crystal; symmetry; system; experiment; functional; remark; result
Sc3InN4; R-3m; -; -; DFT (LDA); -; volume 11.3 Å³/atom
FeOsSi2; Fm-3m; -; -; DFT-r2SCAN; -; "density 10.81 g/cm³; energy above competing phases 117 meV/atom; cohesive energy 5.79 eV/atom; states at Fermi level 0.10 per eV per atom"
Ni2InRuO6; R3; -; -; r²SCAN+U; -; "density 6.62 g/cm³; energy above competing phases 10 meV/atom"
BaPd2B2C; I4/mmm; -; -; DFT-r2SCAN; -; formation energy -0.34 eV/atom
AgMgCl3; R-3; -; -; DFT-HSE06; -; calculated least direct gap 4.75 eV
Ba4S3Cl2; C2/m; -; -; DFT-r2SCAN; -; "density 3.55 g/cm³; energy above competing phases 73 meV/atom; cohesive energy 4.71 eV/atom"
LaMg2Sb2; P-3m1; -; -; DFT-r2SCAN; -; resistivity at 300 K 63.2 μΩ cm
FeRuSb2O8; Imm2; -; -; r²SCAN+U; -; magnetic moment 0.00 μB/atom
NaPtTaTe3; P21/m; -; -; DFT-r2SCAN; -; "density 8.28 g/cm³; energy above competing phases 69 meV/atom; cohesive energy 4.17 eV/atom; states at Fermi level 0.07 per eV per atom"
diamond (C), doped with 10^18.5 cm⁻³ B, grown at 1700 °C with 10^−1 bar of hydrogen, annealed at 600 °C; -; -; -; VASP (PBEsol); hydrogen from H2 or its compound with the anion, whichever gives it the lower chemical potential; "log10 of the holes per cm³ 17.19; acceptor level 0.253 eV; log10 of the solubility per cm³ 20.32; supersaturation -1.46 eV"
Pd3BrCl5; Cm; -; -; r²SCAN+rVV10; -; "density 4.53 g/cm³; energy above competing phases 41 meV/atom; cohesive energy 2.99 eV/atom"
Fe9Co4Si3; R-3m; -; -; DFT-r2SCAN; -; "largest atomic moment 2.95 μB; magnetisation 1.79 T; size of the spin polarisation at Fermi level 18 %; lead of parallel spins over the best other order 42 meV per magnetic atom"
Sr2SF2; P-3m1; -; -; DFT-r2SCAN; -; "density 3.94 g/cm³; energy above competing phases 27 meV/atom; cohesive energy 5.16 eV/atom"
SrScCl5; P2_1/c; -; -; DFT-r2SCAN; -; calculated least direct gap 4.22 eV
LiBr3·H2O; Cm; -; -; r²SCAN+rVV10; -; calculated band gap 2.18 eV
SrZnO2; Pnma; -; -; DFT-r2SCAN; -; "mean linear thermal expansion at 300 K in the full quasi-harmonic approximation by r2SCAN 12.1 10⁻⁶/K; share of the other modes' expansion at 300 K that stiffening modes cancel, by r2SCAN 3 %; mismatch with 17 × 10⁻⁶/K of the mean linear thermal expansion at 300 K by r2SCAN 5.5 10⁻⁶/K"
Cr2AlB2; Cmmm; -; -; r²SCAN, for the best-conducting or the mean polarisation; above a zero of ε1 at 0.66 eV that is too damped to count; energy of the lowest plasmon for the best-conducting or the mean polarisation 23.75 eV
Bi2S3; -; sheet, two monolayers stacked with a 180° twist, sulfur above sulfur; -; PBE+D3(BJ); -; binding energy of the two layers 0.194 J/m²
L12 Pt3In; -; -; volume 15.86 Å³/atom (diffraction); DFT-r2SCAN; -; volume 16.2 Å³/atom
BaCr2B2O7; C2; -; -; PBE+U; -; formation energy -2.58 eV/atom
CaZn2Sb2; P-3m1; +2% (0001) biaxial strain, out-of-plane dimension fixed; -; SevenNet-l3i5 (machine-learned potential); -; "energy relative to the unstrained cell 6.105 meV/atom; mean in-plane stress, positive in tension 1.788 GPa"
CsBi2F7; C2/c; -; -; DFT-HSE06; -; calculated band gap 6.42 eV
PtB; P63/mmc; -; -; DFT-PBE; -; magnetic moment 0.00 μB/atom
ZrNi; -; (010) film, ~15 Å thick, outermost Zr replaced by Hf; -; DFT-PBE; -; density of states within about 0.2 eV of the Fermi level 0.829 states/eV per atom
YScAlN3; P3m1; (0001) plane strained biaxially by +0.5%; -; DFT-PBEsol; without LO-TO splitting; highest zone-center phonon 654 cm-1
Mn2CoGa; P4/mmm; -; Mn2CoGa (F-43m): saturation moment per atom 0.495 μB (polycrystal, 5 K, SQUID); DFT-PBE; -; magnetic moment 1.93 μB/atom
MgGeN2; R3m; -2.4% biaxial strain in the (0001) plane; -; DFT-PBE; -; "energy relative to the unstrained cell 15.36 meV/atom; mean in-plane stress, positive in tension -8.345 GPa"
RbKPtBi2; Cmcm; -; -; DFT-HSE06; -; calculated band gap 0.66 eV
CoSb2O6; P-31m; -; -; PBEsol, harmonic; -; "top of the phonon spectrum by PBEsol 637 cm⁻¹; most imaginary phonon (negative, or 0 if there is none) by PBEsol 0 cm⁻¹; lowest optical phonon at Γ (negative if imaginary) by PBEsol 104 cm⁻¹"
PdB; Fm-3m; -; -; DFT-r2SCAN; -; formation energy 0.43 eV/atom
WAlB MAB phase; -; -; -; DFT-r2SCAN; -; "reflectance at 58.4 nm by TDDFT 28.9 %; reflectance at 30.4 nm by TDDFT 0.14 %; depth of absorption at 58.4 nm by TDDFT 10.2 nm; depth of absorption at 30.4 nm by TDDFT 34.9 nm"
CaRh2P2; I4/mmm; wavelength: 800, thickness: 10; -; DFT-PBEsol; -; "least plasma energy over polarisations 2.52 eV; reflectance at 800 nm 56 %; plasmonic quality −ε1/ε2 at 800 nm 0.00; lightness L* 75; redness a* 3; yellowness b* 4"